DFT results

According to r2SCAN+rVV10, Ag2Br6Pt (space group R-3) has a volume of 26.0 Å³ per atom.

According to r2SCAN+rVV10, AsO7RbSi2 (space group P4_2/m) has a volume of 16.7 Å³ per atom.

At the PET-OMAD-S (machine-learned potential) level, ordered In0.2Al0.8Sb (space group I-4m2) ((001) plane strained biaxially by -2.4%) shows a volume of 29.4 Å³ per atom.

According to r²SCAN, Pd4Pt3Sn (space group C2/m) has a volume of 15.6 Å³ per atom.

According to GGA-PBEsol, In4PdY5 (space group P4/mmm) has a volume of 24.6 Å³ per atom.

According to rev-vdW-DF2, C3Ge4Si (space group Pmm2) (at p = 4 GPa) has a volume of 15.6 Å³ per atom.

At the MACE-MPA-0 (machine-learned potential) level, In3As2Sb (space group Immm) shows a volume of 25.2 Å³ per atom.

At the r²SCAN level, Bi2CSc2Ti2 (space group I4/mmm) shows a volume of 19.9 Å³ per atom.

At the r²SCAN level, gallium (Ga) (space group P-1) shows a volume of 18.1 Å³ per atom. When Ga (Cmcm) is measured, the volume is 18.68 Å³/atom (257 K, diffraction).

According to r2SCAN+U, Ca2F8V (space group C2/m) has a volume of 13.1 Å³ per atom.

At the PET-OMAD-S (machine-learned potential) level, Cd3S2Te (space group P63mc) shows a volume of 27.7 Å³ per atom.

At the r²SCAN level, CdHoLiP2 (space group P3m1) shows a volume of 20.1 Å³ per atom.

At the r2SCAN+rVV10 level, CsCuTe3Th (space group Cmcm) shows a volume of 36.1 Å³ per atom.

According to DFT-LDA, Mg5S2Se2Te2Zn (space group P1) has a volume of 25.5 Å³ per atom.

At the r2SCAN+rVV10 level, Cd8Zn23CoTe32 (space group P-42m) shows a volume of 29.6 Å³ per atom.

At the r²SCAN level, a random alloy of Zr0.25Y0.75B12 (space group Fm-3m) shows a volume of 8.0 Å³ per atom.

According to rev-vdW-DF2, EuB6 (space group Pm-3m) has a volume of 10.1 Å³ per atom. In the lab, it shows a volume of 10.51 Å³/atom (diffraction).

At the r²SCAN level, In4Mg3 (space group I4/mmm) shows a volume of 24.0 Å³ per atom.

According to r2SCAN+rVV10, CuRb2Se4Ta (space group Fddd) has a volume of 30.3 Å³ per atom. When it is measured, the volume is 31.01 Å³/atom (diffraction).

According to r²SCAN, SSe4Sn6Te (space group P3m1) has a volume of 28.2 Å³ per atom.

According to r²SCAN, ordered Ta0.5Nb0.5MnNi2 (space group P4/mmm) ([001] axis strained uniaxially by -0.5%) has a volume of 12.7 Å³ per atom.

At the r2SCAN+rVV10 level, Sr11GaBi6Sb3 (space group Iba2) shows a volume of 34.9 Å³ per atom.

According to r²SCAN, Al3Hf2Ir (space group R-3m) has a volume of 16.6 Å³ per atom.

According to r²SCAN, Heusler CeCu2In has a volume of 19.2 Å³ per atom. Measurements on it find a volume of 19.57 Å³/atom (diffraction).